First-principles data

ordered InP₀.₅As₀.₅ [R-3m, rhombohedral] was studied in GFN1-xTB (tight binding), where its arithmetic mean of the Voigt and Reuss shear moduli equals 40.28 GPa, its Hill Young's modulus EH equals 106.0 GPa, its elastic constant C11 equals 155.2 GPa, its elastic constant C12 equals 48.07 GPa, its elastic constant C13 equals 86.21 GPa and its elastic constant C33 equals 112.7 GPa.
Ba2SrAl3Si3H3 [R3] was studied in PET-OMAD-S (machine-learned potential), where its arithmetic mean of the Voigt and Reuss shear moduli equals 37.51 GPa, its Hill Young's modulus EH equals 90.19 GPa, its max. Γ phonon freq. (computed cell) equals 1195 1/cm, its mixing energy relative to SrAlSiH and BaAlSiH in the P3m1 structure equals 2.194 meV atom⁻¹, its Poisson's ratio (Voigt–Reuss–Hill average) equals 0.202 and its polycrystalline P-wave velocity equals 5.196 km/s.
Within MACE-MPA-0 (machine-learned potential), zinc-blende ZnSe [F-43m] is found to have an arithmetic mean of the Voigt and Reuss shear moduli of 26.41 GPa, a Hill Young's modulus EH of 68.74 GPa, an elastic constant C11 of 78.51 GPa, an elastic constant C12 of 47.25 GPa, an elastic constant C44 of 37.53 GPa and a Poisson's ratio (Voigt–Reuss–Hill average) of 0.301. In experiments on ZnSe (F-43m), the shear modulus is 29.1 GPa, the Young's modulus is 70.97 GPa, the C11 is 82.6 GPa (298 K), the C12 is 48.8 GPa (298 K), the C44 is 40.7 GPa (cubic, single crystal, 298 K) and the Poisson's ratio is 0.28 (zinc blende).
Within SevenNet-0 (machine-learned potential), CHfPTi [P4/mmm, tetragonal] is found to have an arithmetic mean of the Voigt and Reuss shear moduli of 109.5 GPa, a Hill Young's modulus EH of 276.1 GPa, an elastic constant C11 of 332.8 GPa, an elastic constant C12 of 210.2 GPa, an elastic constant C13 of 47.17 GPa and an elastic constant C33 of 459.1 GPa.
ordered Sn₀.₅Ge₀.₅O₂ [I4₁md, tetragonal] was studied in PET-OMAD-S (machine-learned potential), where its arithmetic mean of the Voigt and Reuss shear moduli equals 92.70 GPa, its Hill Young's modulus EH equals 240.6 GPa, its max. Γ phonon freq. (computed cell) equals 792.5 1/cm, its mixing energy relative to SnO₂ and GeO₂ in the P42/mnm structure equals 43.15 meV atom⁻¹, its Poisson's ratio (Voigt–Reuss–Hill average) equals 0.298 and its polycrystalline P-wave velocity equals 7.017 km/s.
Within PET-OMAD-S (machine-learned potential), Na2In2SeS3 [Cm] is found to have an arithmetic mean of the Voigt and Reuss shear moduli of 27.66 GPa, a Hill Young's modulus EH of 69.26 GPa, a max. Γ phonon freq. (computed cell) of 268.0 1/cm, a mixing energy relative to NaInS₂ and NaInSe₂ in the R-3m structure of 6.300 meV atom⁻¹, a Poisson's ratio (Voigt–Reuss–Hill average) of 0.252 and a polycrystalline P-wave velocity of 4.381 km/s.
Within GGA-PBEsol, double perovskite F₆InNaRb₂ (constrained to the Cs₂NaInF₆ lattice) is found to have an arithmetic mean of the Voigt and Reuss shear moduli of 17.09 GPa, a Hill Young's modulus EH of 42.56 GPa, an elastic constant C11 of 52.60 GPa, an elastic constant C12 of 15.43 GPa and an elastic constant C44 of 16.16 GPa.
Within PET-OMAD-S (machine-learned potential), the Ca-Bi compound Ca₃Bi₂ [P-3m1, trigonal] is found to have an arithmetic mean of the Voigt and Reuss shear moduli of 13.29 GPa, a Hill Young's modulus EH of 34.99 GPa, an elastic constant C11 of 54.68 GPa, an elastic constant C12 of 28.43 GPa, an elastic constant C13 of 26.42 GPa and an elastic constant C33 of 30.97 GPa.
BaCl₂ (barium chloride) [Fm-3m, cubic] (constrained to the SrCl₂ lattice) was studied in revPBE+D3, where its arithmetic mean of the Voigt and Reuss shear moduli equals 12.69 GPa, its Hill Young's modulus EH equals 35.16 GPa, its elastic constant C11 equals 75.56 GPa, its elastic constant C12 equals 39.18 GPa and its elastic constant C44 equals 9.93 GPa.
Within LDA, rock salt PbS is found to have an arithmetic mean of the Voigt and Reuss shear moduli of 35.15 GPa, a Hill Young's modulus EH of 89.40 GPa, an elastic constant C11 of 163.8 GPa, an elastic constant C12 of 16.05 GPa, an elastic constant C44 of 20.28 GPa and a max. Γ phonon freq. (computed cell) of 119.8 1/cm. As measured, it has a shear modulus of 34.3 GPa (isotropic-solid value), a Young's modulus of 84 GPa (cubic, 293 K, polycrystal average from single-crystal data), a C11 of 127 GPa (rock salt, 300 K), a C12 of 29.8 GPa (galena, single crystal, 298 K) and a C44 of 24.8 GPa (galena, single crystal, 298 K).
Within MACE-MPA-0 (machine-learned potential), the Nb-Co-Ga compound NbCo₂Ga [P4/mmm, tetragonal] is found to have an arithmetic mean of the Voigt and Reuss shear moduli of 69.41 GPa, a Hill Young's modulus EH of 184.8 GPa, an elastic constant C11 of 252.7 GPa, an elastic constant C12 of 129.7 GPa, an elastic constant C13 of 156.2 GPa and an elastic constant C33 of 254.0 GPa.
Within PET-OMAD-S (machine-learned potential), WRu₃O₈ (tungsten ruthenium oxide) [C2/m, monoclinic] is found to have an arithmetic mean of the Voigt and Reuss shear moduli of 101.6 GPa, a Hill Young's modulus EH of 269.8 GPa, a Poisson's ratio (Voigt–Reuss–Hill average) of 0.328, a polycrystalline P-wave velocity of 7.025 km/s, a S-wave velocity of the polycrystalline material of 3.553 km/s and a Debye temperature ΘD from the average sound velocity of 540.2 K.
WVC₂ (tungsten vanadium carbide) [Pmm2, orthorhombic] was studied in PET-MAD-S 1.6 (machine-learned potential), where its arithmetic mean of the Voigt and Reuss shear moduli equals 228.1 GPa, its Hill Young's modulus EH equals 536.1 GPa, its Poisson's ratio (Voigt–Reuss–Hill average) equals 0.175, its polycrystalline P-wave velocity equals 7.290 km/s, its S-wave velocity of the polycrystalline material equals 4.575 km/s and its Debye temperature ΘD from the average sound velocity equals 699.5 K.
Na₂AgAl₃O₆ (sodium silver aluminum oxide) [C2/m, monoclinic] was studied in MACE-MPA-0 (machine-learned potential), where its arithmetic mean of the Voigt and Reuss shear moduli equals 66.85 GPa, its Hill Young's modulus EH equals 173.0 GPa and its max. Γ phonon freq. (computed cell) equals 590.9 1/cm.
Within PET-MAD-S 1.6 (machine-learned potential), CaHScSi [P-6m2, hexagonal] is found to have an arithmetic mean of the Voigt and Reuss shear moduli of 28.52 GPa, a Hill Young's modulus EH of 73.57 GPa, a Poisson's ratio (Voigt–Reuss–Hill average) of 0.290, a polycrystalline P-wave velocity of 6.278 km/s, a S-wave velocity of the polycrystalline material of 3.416 km/s and a Debye temperature ΘD from the average sound velocity of 422.3 K.
Within SevenNet-0 (machine-learned potential), CNb₂O [P-6m2, hexagonal] is found to have an arithmetic mean of the Voigt and Reuss shear moduli of 72.62 GPa, a Hill Young's modulus EH of 198.1 GPa, an elastic constant C11 of 290.4 GPa, an elastic constant C12 of 154.4 GPa, an elastic constant C13 of 240.9 GPa and an elastic constant C33 of 537.0 GPa.